Formula, Space group, Case, Functional, Remark, Result, expt.
Hf3Si2, P4/mbm, -, revPBE, -, energy of formation -0.78 eV per atom, -
Hg2 La1, P6/mmm, -, "Meep, on r²SCAN+D4", -, wire-grid extinction ratio at 365 nm 26.6 dB; wire-grid transmittance at 365 nm 66 %, -
Ba3 In1 O9 Rh2, P6₃/mmc, -, DFT-r2SCAN, -, volume 14.1 Å³ per atom, -
Fe3 Ni4, I4/mmm, -, DFT-r2SCAN, -, "electrons per atom (filled shells, Fe 3d) 6.6; band centre from the Fermi level (filled shells, Fe 3d) -3.25 eV; electrons per atom (filled shells, Ni 3d) 8.8; band centre from the Fermi level (filled shells, Ni 3d) -2.22 eV", -
Zr2Nb2Rh, I4/mmm, -, DFT-r2SCAN, -, resistivity at 300 K (a) 28 μΩ cm; resistivity at 300 K (c) 82 μΩ cm, -
Cd1 Co2 Si1, Cmmm, -, r²SCAN+rVV10, -, density of states within about 0.4 eV of the Fermi level 0.571 states/eV per atom, -
In2 Pd1 Sr2(010) surface, C2/m, slab thickness = 8.8 Å, DFT-PBEsol, -, work function 3.17 eV, -
B2 Os1 Y1, Pnma, -, DFT-r2SCAN, -, net moment 0.00 μB per atom, -
tetragonal YSi₂(001) on top of cubic CaSe(100), -, -, r²SCAN+rVV10, this method failed a lab check: work of separation, work of separation 0.512 J/m², -
CaY5In6, Immm, -, DFT-r2SCAN, -, colour CIELAB (L*) 82; colour CIELAB (a*) -1; colour CIELAB (b*) -3; colour CIELAB (C*) 3, -
Mo1 Ta7, P4/mmm, -, DFT-r2SCAN, -, calculated band gap 0.00 eV, -
Al7 Y3 Zn2, R3̄m, -, DFT-r2SCAN, -, elastic constant (C11) 170 GPa; elastic constant (C12) 38.8 GPa; elastic constant (C13) 47.3 GPa; elastic constant (C33) 175 GPa; elastic constant (C44) 63.7 GPa; elastic constant (C14) -4.6 GPa, -
Cr1 Fe2 K2 Se4, C2/m, -, DFT-r2SCAN, -, hole mass (along a) 0.35 m_e; hole mass (along b) 3.4 m_e, -
P1 Rb1 Se3 Te1, C2/m, -, r²SCAN+rVV10, -, reflectance (450 nm) 29 %; reflectance (550 nm) 26 %; reflectance (633 nm) 23 %; reflectance (650 nm) 23 %, -
Ga1 Mg2 Ni3(011̄2) surface, R3̄m, "top layer a half layer of NiGa, then Mg", DFT-r2SCAN, -, surface energy 1.70 J/m², -
α-Sr2CrO4, I4/mmm, "(001) surface, 12.6 Å film", DFT-r2SCAN, -, work function 3.09 eV, -
Mg1 O5 Ti2, Cmc2₁, -, DFT-r2SCAN, -, volume 11.3 Å³ per atom, Mg1 O5 Ti2 (Cmcm): volume 11.37 Å³/atom (diffraction)
As2 Co1 La1 Pd1, P4/nmm, -, DFT-r2SCAN, -, bulk modulus 128 GPa, -
Ag4 Sr1, I4/mmm, -, DFT-r2SCAN, -, shear modulus 12.2 GPa; Young's modulus 34.3 GPa; Poisson ratio 0.40; density 7.46 g/cm³; hydrostatic bulk modulus 54.9 GPa; universal anisotropy index 0.90, -
Ag1 O1 P2 Y2, C2/m, -, r²SCAN+SOC, "The undoped crystal's own electrons and holes change the coefficient by 10 μV/K or more up to 10¹⁹ per cm³ at 300 K, up to 10²⁰ at 600 K and up to 10²⁰ at 900 K, and the second set's often at heavier doping and lower temperature too. Those values, of which some even have their sign reversed, hang on the gap, and on giving electrons and holes the same relaxation time. r2SCAN usually makes a gap too narrow. HSE06 gives these bands a gap of 0.35 eV", undoped Seebeck coefficient (300 K) -14 μV/K; undoped Seebeck coefficient (600 K) -8 μV/K; undoped Seebeck coefficient (900 K) 1 μV/K, -
Ga2Al3As3Sb2, Imm2, -, PET-MAD-S 1.6 (machine-learned potential), -, volume 25.4 Å³ per atom, -
RbKCrO3, P-1, -, r²SCAN+U shifted to the HSE06 gap, -, onset of direct absorption at 1 per μm 3.89 eV; calculated onset above band gap 0.50 eV; onset of direct absorption at 10 per μm 4.62 eV; direct absorption at 589 nm 0.00 per μm; efficiency of an ideal solar cell 0.5 μm thick by direct absorption 0.5 %, -
Cu2 F9 Li1 Rb3, P3̄m1, -, DFT-r2SCAN, -, quadrupole coupling size (Cu) 71.4 MHz; highest NQR line (Cu) 35.7 MHz, -
Bi2 S1 Te2, P2₁/m, electrons, r²SCAN+SOC, "The undoped crystal's own electrons and holes change the coefficient by 10 μV/K or more up to 10¹⁹ per cm³ at 300 K, up to 10²⁰ at 600 K and up to 10²⁰ at 900 K, and the second set's often at heavier doping and lower temperature too. Those values hang on the gap, and on giving electrons and holes the same relaxation time. r2SCAN usually makes a gap too narrow. HSE06 gives these bands a gap of 0.18 eV", "highest power factor over relaxation time (with a coefficient of at least 100 microvolt per K, 300 K) 20 ×10¹⁰ W/(m K² s)", -